Calculated properties

1. rock-salt EuS (Fm-3m): PBE0 bulk elastic modulus 51 GPa [experiment: bulk modulus 61.5 GPa (NaCl-type (B1), X-ray diffraction under pressure)]
2. SrRh<sub>2</sub>SnAs (No. 129): DFT-r2SCAN imaginary dielectric function ε<sub>2</sub> (interband only) at 0.5 eV 74, imaginary dielectric function ε<sub>2</sub> (interband only) at 0.75 eV 37, imaginary dielectric function ε<sub>2</sub> (interband only) at 1 eV 33, imaginary dielectric function ε<sub>2</sub> (interband only) at 1.25 eV 21, imaginary dielectric function ε<sub>2</sub> (interband only) at 1.5 eV 17, imaginary dielectric function ε<sub>2</sub> (interband only) at 2 eV 12
3. P-4m2 InGaP2(100) [zincblende (110)] on Pnnm CaCl2(110): r2SCAN+rVV10 with HSE06 band edges VBO (InGaP<sub>2</sub> − CaCl<sub>2</sub>) 2.86 eV, CBO (InGaP<sub>2</sub> − CaCl<sub>2</sub>) -2.40 eV
4. A15 V<sub>3</sub>Ir: rev-vdW-DF2 lattice parameter a 4.756 Å [experiment: a = 4.785 Å (Cr3Si type)]
5. AgAlGeTe4 (I-4): DFT-r2SCAN powder SHG coefficient 165 pm/V, maximum second-order NLO coefficient d for co-polarized fundamental and SH waves 226 pm/V, Miller's delta 0.213 pm/V
6. Ni<sub>3</sub>Zn<sub>2</sub>Si (No. 65): DFT-r2SCAN nickel 3d occupation number per atom 9.0, centre of gravity of the occupied Ni 3d states with respect to the Fermi energy -2.23 eV, zinc 3d occupation number per atom 10, centre of gravity of the occupied Zn 3d states with respect to the Fermi energy -7.63 eV, silicon 3p occupation number per atom 3.3, centre of gravity of the occupied Si 3p states with respect to the Fermi energy -5.19 eV
7. β-SnSe (No. 63), (131) surface, top layer Sn, then Se, from the bulk band edges: DFT-HSE06 surface IP 4.6 eV [experiment: SnSe (orthorhombic (GeS-type, Pnma)): surface ionisation energy 4.92 eV ((100) face, XPS secondary cut-off)]
8. PdSeO<sub>3</sub> (No. 62): DFT-r2SCAN bulk-to-shear modulus ratio 1.09, longitudinal acoustic velocity 3.69 km s⁻¹, shear-wave speed c<sub>s</sub> 2.37 km s⁻¹, average sound velocity 2.61 km s⁻¹, Debye temperature θ<sub>D</sub> 323 K, minimum lattice thermal conductivity 0.81 W/(m K)